Reported measurements

Cs2Re2S5 (R-3c, hexagonal axes, Z = 18, diffraction) by measurement -> cell volume 4723 Å³, or 29.16 Å³ per atom
YPS4 (I41/acd, Z = 16, diffraction) by measurement -> cell volume 2157 Å³, or 22.47 Å³ per atom
Ca6Si3H2O13 (P-1, Z = 2, diffraction) by measurement -> cell volume 597.5 Å³, or 12.45 Å³ per atom
GdAg (Pm-3m, Z = 1, diffraction) by measurement -> cell volume 49.51 Å³, or 24.76 Å³ per atom
CsBSe3 (P21/c, Z = 4, diffraction) by measurement -> cell volume 571.1 Å³, or 28.56 Å³ per atom
InP (F-43m, 8 atoms per cell, 300 K) by measurement -> cell volume 202.3 Å³, or 25.28 Å³ per atom
KZrCuF7 (Cmcm, Z = 8, diffraction) by measurement -> cell volume 1071 Å³, or 13.39 Å³ per atom
BaMo2Se2O11 (Cmc21, 64 atoms per cell, single crystal, single-crystal diffraction) by measurement -> cell volume 974.6 Å³, or 15.23 Å³ per atom
Co2ZrAl (Fm-3m, Z = 4, 298 K) by measurement -> cell volume 225 Å³, or 14.06 Å³ per atom
TmCoGa5 (HoCoGa5 type, P4/mmm, 7 atoms per cell) by measurement -> cell volume 117.3 Å³, or 16.75 Å³ per atom
CdAs2HF13 (P21/c, 68 atoms per cell, 200 K, diffraction) by measurement -> cell volume 895.2 Å³, or 13.16 Å³ per atom
MoS2 (P-3m1, Z = 1, single crystal, 293 K, single-crystal X-ray diffraction) by measurement -> cell volume 52.39 Å³, or 17.46 Å³ per atom
Ba3Nb2CoO9 (P-3m1, Z = 1, powder, 295 K, X-ray diffraction) by measurement -> cell volume 204.5 Å³, or 13.64 Å³ per atom
PrIrP (I41md, Z = 4, X-ray diffraction) by measurement -> cell volume 235.2 Å³, or 19.60 Å³ per atom
UAl3 (AuCu3 type, Pm-3m, 4 atoms per cell, 298 K, vapor-phase reaction product) by measurement -> cell volume 77.58 Å³, or 19.40 Å³ per atom
Tb3Si2Ni (Pnma, 24 atoms per cell, polycrystal, 298 K, powder X-ray diffraction) by measurement -> cell volume 524.4 Å³, or 21.85 Å³ per atom